Calculations on YIrCuGe2 (I-4m2) with DFT-r2SCAN yield a modulus of rigidity of 39.3 GPa, an E-modulus of 107 GPa, a Poisson ratio (ν) of 0.36, a density of 9.41 g cm⁻³, a B of 130 GPa and a universal elastic anisotropy index of 1.2. As measured, Te (P3221) has a band gap of 0.33 eV. With DFT-HSE06, we obtain for rhombohedral Te (R3̄) a theoretical band gap Eg of 0.9 eV. With DFT-r2SCAN, we obtain for orthorhombic CaZrS₃ (Pnma) (T = 300 K) a κL along a of 2.4 W/m-K, a κL,b of 3.7 W/m-K and a κL along c of 1.6 W/m-K. Calculations on tetragonal Li₂HgCl₄ (I4̄2m) with DFT-HSE06 yield a theoretical minimum direct band gap of 4.26 eV. In the lab, RbHg2 (Imma) shows a density of 8.06 g/cm³ (KHg2 type). Calculations on orthorhombic RbHg₂ (Imma) with DFT-r2SCAN yield a modulus of rigidity of 5.7 GPa, an E-modulus of 15.0 GPa, a Poisson ratio (ν) of 0.33, a density of 7.75 g cm⁻³, a B of 14.2 GPa and a universal elastic anisotropy index of 1.1. Calculations on monoclinic K₂NaInBr₄ (P2/m) with SevenNet-l3i5 (machine-learned potential) yield a lowest ω_opt(Γ) (< 0 if imaginary) of 32.60 cm-1. Calculations on amorphous tin zinc tungsten oxide (Sn₀.₄₅Zn₀.₄W₀.₁₅O₁.₇₅) with r2SCAN+rVV10 (remark: a learned potential made the glass) yield a site-averaged O Born charge of -2.06 e, a site-averaged Sn Born charge of 4.14 e, a site-averaged W Born charge of 5.50 e and a site-averaged Zn Born charge of 2.29 e. With DFT-r2SCAN, we obtain for Lu2RuAl (P4/mmm) a volume per atom of 20 Å³/atom. Calculations on orthorhombic Cu₂GeS₃ (Imm2) (+1% (001) biaxial strain) with PET-OMat-S (machine-learned potential) yield a volume per atom of 19 Å³/atom. With r2SCAN+rVV10, we obtain for InSbO3 (Pnma) a volume per atom of 13 Å³/atom. With HSE06+SOC, we obtain for the junction between GaAs₁₋ₓSbₓ (x = 0.6875) and InₓAl₁₋ₓAs (x = 0.125) grown on In₀.₂₅Ga₀.₇₅As(001) an Ec(second layer) - Ec(first layer) of -0.0380 eV, an Ev(first layer) - Ev(second layer) of 1.20 eV, a theoretical band gap of the first layer of 0.727 eV and a theoretical band gap of the second layer of 1.88 eV. Calculations on NiAlS2 (I212121) (at 300 K) with DFT-r2SCAN yield a κph of 3.9 W/m-K, a lattice contribution to thermal conductivity in the isotopically pure limit of 3.9 W/m-K, a κL at 100 nm grain size of 2.3 W/m-K, a lattice heat diffusivity of 1.9 mm²/s, an isochoric volumetric heat capacity of 2.01 MJ/(m³ K) and an anharmonic phonon linewidth as a percentage of phonon frequency (weighted by heat capacity) of 2.1.